Simulation summary

compound; symmetry; case; theory; calculated band gap [eV]; expt.
Rb3K4NaCl8; R-3m, rhombohedral; -; HSE06; 6.3; -
Ga2AlP3; C222; -; MS2; 1.9; -
NaSrRu2O8; I-4, tetragonal; -; HSE06; 0.0; -
titanium nitride; -; -; PBEsol; 0.0; band gap 0 eV (rock-salt (B1), a metal, no gap)
C14H9CuN6S; Ama2, orthorhombic; -; HSE06; 1.4; -
chalcopyrite-type CuPN2; -; +2.4% biaxial strain in (001), no Poisson relaxation; HSE06; 3.4; -
LiNi2Ge; Immm, orthorhombic; -; HISS; 0.0; -
Pb3MgHg2Te6; Cmmm, orthorhombic; -; HSE06; 0.0; -
RbMgInP2; C2/m, monoclinic; -; HSE06; 1.8; -
tantalum triselenide; Pmmn, orthorhombic; -; HSE06; 0.0; TaSe3 (P21/m): band gap 0 eV (a metal, no gap)
Zr2CrPt; Cmmm, orthorhombic; -; HSE06; 0.0; -
ZrHfTiO; Immm, orthorhombic; -; HSEsol; 0.0; -
Te2SbAsCl2; Cm, monoclinic; -; HSE06+D3(BJ); 1.2; -
PbZn3Se2Te2; Cm, monoclinic; in the CdZn3Se2Te2 lattice; GLLB-SC; 1.4; -
CdHgOTe; P-4, tetragonal; +1.5% biaxial strain in (001), no Poisson relaxation; HSE06; 0.0; -
ScInAlN3; P3m1, trigonal; -; HSE06; 2.9; -
2H-silicon carbide; P63mc, hexagonal; initial structure: wurtzite; HSE06; 3.2; band gap 3.33 eV (optical)
Cs3AuCl2; Immm, orthorhombic; -; HSE06; 3.7; -
C14H8AuFeN7; C2/m, monoclinic; -; HSE06; 2.9; -
Os8Ga4Sn3Ge6; C2/c, monoclinic; -; HSE06; 0.9; -
TiHfGe; P4/nmm, tetragonal; -; PBEsol; 0.0; -
Ti3Ru; Immm, orthorhombic; -; r2SCAN+SOC; 0.0; -
Zr4GeSi; I422, tetragonal; -4.5% biaxial strain in (100), no Poisson relaxation; PBEsol; 0.0; -
FeSi3; P21/m; -; HSE06; 0.0; -